When Cs$_{3}$AuO (10$\bar{1}$0) in P6$_{3}$/mmc (slab thickness = 20.1 Å) is calculated with vdW-DF3-opt1, the calculated smallest direct gap is 1.390 eV.
We ran HSE06 + SOC on BiPd2O4 in P-1 and found that its undoped conductivity over relaxation time (third, 300 K) is 8.6e-05 ×10¹⁸ per Ω m s, its undoped conductivity over relaxation time (third, 600 K) is 0.022 ×10¹⁸ per Ω m s and its undoped conductivity over relaxation time (third, 900 K) is 0.14 ×10¹⁸ per Ω m s.
We ran r2SCAN on Y$_{2}$Ni$_{2}$Sb in P4/mbm (remark: metallic, and in good metals electrons carry most of the heat) and found that its bulk over shear modulus is 2.48, its longitudinal sound speed is 4.50 km/s, its transverse sound speed is 2.30 km/s, its mean sound speed is 2.58 km/s, its Debye temperature is 284 K and its minimum lattice thermal conductivity is 0.69 W/(m K).
We ran r2SCAN+U on LiCeI$_{3}$ in P2$_{1}$/m and found that its electron mass (along b) is 1.6 m_e, its electron mass (at 4° from [101]) is 7.3 m_e and its electron mass (at 20° from [10−1]) is 11 m_e.
We ran PBEsol on spinel CdCr2Se4 in Fd-3m and found that its energy of formation is -0.5 eV per atom.
We ran r2SCAN on LaBiO3 in R3c and found that its net moment is 0.0 μB per atom.
We ran r2SCAN on WRh$_{7}$ in Fm$\bar{3}$m and found that its elastic constant (C11) is 468 GPa, its elastic constant (C12) is 210 GPa and its elastic constant (C44) is 208 GPa.
When Mn$_{2}$CoAl in F$\bar{4}$3m is calculated with r2SCAN, the bulk modulus is 106 GPa.
We ran Meep, on r2SCAN on Y$_{6}$CdTl$_{5}$ in Cmmm and found that its wire grid's extinction ratio at 365 nm is 21.7 dB and its wire grid's transmittance at 365 nm is 65 %.
We ran PBEsol on Hg3SSeTe in Cm and found that its lowest optical phonon at the zone centre (negative if imaginary) is 20.24 cm⁻¹.
When the InAs$_{0.5}$P$_{0.1875}$Sb$_{0.3125}$/AlGaSb (Al fraction 0.375) heterojunction grown on GaSb(001) is calculated with HSE06 + SOC, the electron barrier from the first layer into the second is 1.031 eV, the hole barrier from the first layer into the second is -0.172 eV, the calculated first layer's gap is 0.199 eV and the calculated second layer's gap is 1.058 eV.
When ScAlN$_{2}$(110) [Pmc2$_{1}$] [wurtzite (10-10)]/LaSF(001) [P4/nmm] is calculated with r2SCAN+rVV10 with HSE06 band edges, the valence offset (film less substrate) is 0.34 eV and the conduction offset (film less substrate) is 2.20 eV.
When NbAs(001) [I4$_{1}$md] on BaNb$_{4}$O$_{6}$(001) [P4/mmm] is calculated with r2SCAN+rVV10, the contact potential is 1.25 eV.
When AgAl$_{3}$As$_{2}$Te$_{2}$ in P$\bar{4}$m2 is calculated with a thermal average over PBEsol's bands (fitted to HSE06's, with spin-orbit coupling) (remark: not converged), the holes' conductivity mass on HSE06's bands is 0.730 mₑ.
When kesterite Cu2ZnGeS4 in I-4 (on the r2SCAN structure) is calculated with HLE17, the calculated least direct gap is 1.15 eV. Experimentally, it has a band gap of 2.11 eV (10 K, optical transmission).
We ran r2SCAN on Sc2CoAs in Amm2 (+2.4% biaxial strain in the (010) plane) and found that its longest distance from As to its first shell of neighbours is 2.905 Å and its strain normal to the (010) plane is -2.434 %.